crystal	space group	case	functional	average volume per atom [Å^3/atom]	expt.
2H-GaAgO$_{2}$	P6$_{3}$/mmc, No. 194	-	PET-MAD-S 1.6 (machine-learned potential)	12.0	GaAgO2 (Pna21): volume 13.59 Å³/atom (293 K, diffraction)
MnTc$_{3}$V$_{2}$	P$\bar{3}$m1, No. 164	-	r2SCAN	13.6	-
Tc	P$\bar{3}$m1, No. 164	-	r2SCAN+rVV10	14.2	Tc (P63/mmc): volume 14.30 Å³/atom (diffraction)
YNaCl$_{4}$	P2/c, No. 13	-	r2SCAN0	27.3	-
PtCa$_{3}$N	Cmcm, No. 63	-	r2SCAN+rVV10	20.9	-
AgC$_{2}$N$_{3}$	Cmcm, No. 63	-	optB86b-vdW	14.1	AgC2N3 (Pnma): volume 14.53 Å³/atom (diffraction)
Ru$_{2}$HfMg$_{2}$	I4/mmm, No. 139	-	r2SCAN	16.9	-
iron(II) molybdate	P2/c	-	r2SCAN	12.0	-
GaLaO$_{3}$	Imma, No. 74	-	r2SCAN	11.8	GaLaO3 (Pnma): volume 11.74 Å³/atom (diffraction)
ordered Ge$_{0.125}$Si$_{0.875}$C	P3m1, No. 156	[0001] axis strained uniaxially by +2%	GFN1-xTB (tight binding)	11.6	-
Cu$_{5}$Ca	P6/mmm, No. 191	-	PW91	15.2	-
BeZnSeTe	R3m	-	LDA	21.4	-
PdPt$_{2}$Si	Cmcm, No. 63	-	r2SCAN	14.8	-
Al$_{3}$W$_{2}$	I4/mmm, No. 139	-	PBEsol	15.2	-
InOF	R-3m	-	PET-MAD-S 1.6 (machine-learned potential)	11.8	InOF (Fddd): volume 12.48 Å³/atom (diffraction)
MnLiO$_{2}$	I4$_{1}$/amd, No. 141	-	r2SCAN+U	8.9	MnLiO2 (Pmmn): volume 9.23 Å³/atom (diffraction)
TaYLa$_{2}$O$_{7}$	Cmmm, No. 65	pressurized to 2.5 GPa	PET-OMat-S (machine-learned potential)	14.7	-
AuIn2	Fm-3m	-	PBE	25.5	volume 22.91 Å³/atom (diffraction)
AgCs$_{3}$Te$_{2}$	R$\bar{3}$c, No. 167	-	r2SCAN+rVV10	51.7	-
calcite LuBO$_{3}$	R$\bar{3}$c, No. 167	-	r2SCANh	11.2	volume 11.31 Å³/atom (diffraction)
Cs$_{3}$Ge$_{3}$SbCl$_{12}$	R3m, No. 160	-	r2SCAN+rVV10	33.1	-
ordered Mg$_{0.5}$Cd$_{0.5}$S	P3m1, No. 156	[0001] axis strained uniaxially by +1.5%	RPBE	25.8	-
zinc-blende AlP	F$\bar{4}$3m, No. 216	[001] axis strained uniaxially by +0.8%	PET-OMat-S (machine-learned potential)	21.0	-
BeFe$_{2}$Ti$_{3}$Ge$_{3}$	Pmmn, No. 59	-	r2SCAN+rVV10	13.9	-